r2SCAN+U run on orthorhombic Li2CoGaF8 (space group Cmmm, No. 65) finished: energy above the ground-state hull = 1 meV atom⁻¹, density = 3.90 g/cc
r²SCAN run on tetragonal TiV4W3 (space group P4/mmm, No. 123) finished: CIELAB lightness L* = 78, a* (CIELAB colour) = 1, CIELAB b* = 0.00, colour coordinate C* (CIELAB) = 1
r²SCAN run on Nb2FeB2 (space group P4/mbm) finished: E_f = -0.66 eV per atom
r²SCAN run on Y2MgRu2 (space group Immm) finished: main component Vzz of the EFG tensor at Ru = 2.52 ×10²¹ V/m², electric field gradient asymmetry η at the ruthenium nucleus = 0.52, modulus of the ruthenium nuclear quadrupole coupling e²Qq/h = 28.0 MHz, highest NQR transition frequency for Ru = 8.02 MHz
HSE06 run on monoclinic Ca2MnIrO6 (space group C2/m, No. 12) finished: largest unsigned sphere-projected magnetic moment among manganese sites = 2.88 μB, largest unsigned sphere-projected magnetic moment among iridium sites = 0.55 μB, largest unsigned sphere-projected magnetic moment among oxygen sites = 0.10 μB
HSE06 run on cubic HfRu2Ge (space group Fm-3m, No. 225) finished: average DOS within approximately ±0.4 eV of the Fermi level = 0.047 states/eV per atom
r2SCAN+rVV10 run on 2H-MoTe2 (space group P63/mmc), -1% uniaxial strain along [11-20] (remark: without LO-TO splitting) finished: highest optical phonon frequency at Γ = 293 cm-1; vs experiment: unstrained MoTe2 (P63/mmc): highest zone-centre phonon 290 cm⁻¹ (micro-Raman)
r²SCAN run on orthorhombic CaAg2Zn (space group Cmcm, No. 63) finished: CIELAB lightness L* = 90, a* (CIELAB colour) = 1, CIELAB b* = 2, colour coordinate C* (CIELAB) = 2
PBEsol run on AlGaPSb (space group Cc) finished: E_f = -0.28 eV per atom
r²SCAN run on orthorhombic Ag5Al3 (space group Fmm2, No. 42) finished: density of states at the Fermi level = 0.32 per eV per atom
r2SCAN+U+rVV10 run on triclinic LiVCl4 (space group P-1, No. 2) finished: mh* (8° from a) = 2.3 m_e, hole mass 14° off the c-axis = 4.6 m_e, effective mass of holes at 12° to the ac-plane normal = 22 m_e
r2SCAN+rVV10 run on monoclinic MnSnS4 (space group P2/m, No. 10) (remark: without LO-TO splitting) finished: highest optical phonon frequency at Γ = 360 cm-1
r²SCAN run on monoclinic Ba4Tl3InBi3As (space group Cm, No. 8) finished: E_f = -0.78 eV per atom
r²SCAN run on monoclinic AgMgF4 (space group P2_1/c, No. 14) finished: conduction-band effective mass = 28.00 m_e
HSE06 run on monoclinic Pb2HgO2I2 (space group C2/m, No. 12) finished: computed Eg = 2.64 eV
r²SCAN run on monoclinic Ge(SeO3)2 (space group P2_1/c, No. 14) finished: electron effective mass along a direction 22° from [001] = 0.69 m_e, me* (22° from a*) = 0.93 m_e, electron effective mass along the b axis = 2.0 m_e
r2SCAN+U run on monoclinic Fe(PO4)F (space group C2/c, No. 15), T/K = 300 finished: phonon frequency below which 50% of the heat is carried = 69 cm-1, phonon frequency below which 90% of the heat is carried = 221 cm-1
r2SCAN+rVV10 run on orthorhombic RbGd2CuSe4 (space group Cmcm, No. 63), T/K = 600 finished: lattice thermal conductivity along the a axis = 1.6 W/(m K), κL along b = 0.87 W/(m K), lattice part of the thermal conductivity along c = 0.93 W/(m K)
r2SCAN+D3(BJ) run on trigonal PtTiNb2S8 (space group P3m1, No. 156) finished: average DOS within approximately ±0.4 eV of the Fermi level = 0.358 states/eV per atom
Stillinger-Weber (force field) run on tetragonal Cd2HgZnTe4 (space group P-4m2, No. 115) finished: lowest optical phonon frequency at Γ (imaginary shown as negative) = 42.36 cm-1
r²SCAN run on ZnSn(BO3)2 (space group R-3) finished: C15 = 15.8 GPa
r2SCAN with HSE06 band edges run on Aurivillius-phase SrBi2Nb2O9 (space group Cmc2_1, No. 36), point defect La_Sr, in the growth regime where the defect forms most readily (remark: further charges may be stable) finished: formation energy with the Fermi level at midgap = -1.07 eV
r2SCAN+rVV10 run on rhombohedral Ba3SeF3 (space group R-3, No. 148) finished: high-frequency edge of the phonon DOS = 302 cm-1, highest zone-center longitudinal optical phonon frequency = 300 cm-1, mean phonon frequency = 140 cm-1, ΘD from the first moment of the phonon DOS = 268 K, width of the largest phonon bandgap = 0 cm-1, zero-point energy = 25.9 meV atom⁻¹
r²SCAN run on tetragonal Ru2Al3 (space group I4/mmm, No. 139) finished: average DOS within approximately ±0.2 eV of the Fermi level = 0.239 states/eV per atom
r2SCAN+rVV10 run on orthorhombic GaSeCl (space group Pmn2_1, No. 31) finished: electron m* (∥ a) = 0.22 m_e, electron mass parallel to the c-axis = 0.48 m_e, electron effective mass along the b axis = 0.58 m_e
r²SCAN run on MgScAlTe4 (space group I-4) finished: volume = 34.9 Å³ per atom
r2SCAN+rVV10 run on tetragonal SnBiO2Cl (space group I4mm, No. 107), lattice fixed to that of SnBiO2Br finished: computed Eg = 2.06 eV
r2SCAN+rVV10 run on tetragonal NaTh2O2Te2Cl (space group I4/mmm, No. 139) finished: density = 6.82 g/cc, energy relative to competing phases = 57 meV atom⁻¹, atomization energy per atom = 5.88 eV per atom
HSE06 run on Li2O2Pd (space group Immm), thulium incorporated on the palladium sublattice (remark: further charges may be stable; 4f levels left out) finished: E(+/0) - E_VBM = 2.25 eV, E_CBM - E(+/0) = 0.95 eV
HSE06 run on GaN, Vac_Ga–C_N pair (remark: C_N–v_Ga can rearrange into a lower defect) finished: spin magnetic moment in the -3 charge state = 1 μB
r²SCAN run on orthorhombic Y4ZnGa3 (space group Pmm2, No. 25) finished: Ga 4p PDOS per atom integrated over occupied states = 2.6, centre of gravity of the occupied Ga 4p states with respect to the Fermi energy = -1.72 eV
r²SCAN run on hexagonal Y3Rh2PtIn3 (space group P-62m, No. 189) (remark: metallic, and in good metals electrons carry most of the heat) finished: bulk/shear modulus ratio = 3.48, longitudinal sound velocity = 4.13 km/s, transverse elastic wave velocity vt = 1.88 km/s, mean sound velocity vm = 2.12 km/s, T_Debye = 227 K, κL,min = 0.57 W/(m K)